Calculated properties

| formula | space group | case | lab value | functional | remark | result |
|---|---|---|---|---|---|---|
| Ca2PtSnO6 | P21/c | mobile electrons | - | HSE06+SOC | - | thermoelectric power (TEP) at 900 K with doping of 1e+18 per cubic centimetre -735 uV/K; thermoelectric power (TEP) at 900 K with doping of 1e+19 per cubic centimetre -537 uV/K; thermoelectric power (TEP) at 900 K with doping of 1e+20 per cubic centimetre -340 uV/K; thermoelectric power (TEP) at 900 K with doping of 1e+21 per cubic centimetre -154 uV/K |
| AgInSnSe4 | Imma | - | - | r2SCAN+rVV10 | - | ⟨ωph⟩ 129 1/cm; Debye temperature from the mean phonon frequency 247 K; largest gap in the vibrational density of states (VDOS) 0 1/cm; ZPVE 23.9 meV atom⁻¹; specific heat cv at 298 K 0.256 J/(g K) |
| K2UCl6 | P-1 | - | - | r2SCAN+U | - | average Bader volume of K 22.2 Å^3; average Bader volume of U 19.1 Å^3; average Bader volume of Cl 36.2 Å^3 |
| La2YSb3 | P-3m1 | - | - | r2SCAN+rVV10 | - | bulk modulus B 60 GPa |
| In4Al3As4P3 | R3m | - | - | PBEsol | - | volume 24.7 Å^3/atom |
| Ba2MnSnO6 | Fm-3m | - | - | r2SCAN+U shifted to the HSE06 gap | - | refractive index in the long-wavelength limit 2.33; electronic dielectric constant 5.45; real refractive index (589 nm) 2.54; direct absorption onset at α = 1 μm⁻¹ 2.49 eV; theoretical absorption onset relative to the band gap 0.90 eV; direct absorption onset at α = 10 μm⁻¹ 2.92 eV |
| Dy2ScAlTeSe5 | Cm | - | - | HSE06 | 4f levels left out | theoretical band gap 0.73 eV |
| LaMg3N3 | Pc | - | - | r2SCAN+rVV10 | - | magnetization M 0.00 μ_B/atom |
| chalcopyrite ZnGeP2 | I-42d | - | highest zone-centre phonon = 399 cm⁻¹ (optical phonon spectroscopy) | r2SCANh | without LO-TO splitting | highest optical phonon frequency at Γ 402 1/cm |
| Fm-3m HfO2(111) on I41/amd NbBO4(100) | - | - | - | r2SCAN+rVV10 | - | W_sep 1.80 J/m²; d_min (film–substrate) 1.89 Å; dipole-induced potential shift at the interface -0.81 eV |
| Cs4U3PuS8 | R-3m | - | - | r2SCAN+rVV10 | - | local magnetic moment on Pu 4.92 Bohr magnetons |
| CsRb4Li4Mg6H7F14 | Cmmm | - | - | r2SCAN+rVV10 | - | density 3.50 g/cm3; ΔE vs. competing phases 44 meV atom⁻¹; E_coh per atom 3.83 eV/atom |